Measured properties

[experimental] SrNiGe (Pnma, 12 atoms per cell, 293 K, diffraction): cell volume = 272.5 Å³, or 22.71 Å³ per atom
[experimental] Mg17Al12 (α-Mn type (A12), I-43m, Z = 2): cell volume = 1191 Å³, or 20.53 Å³ per atom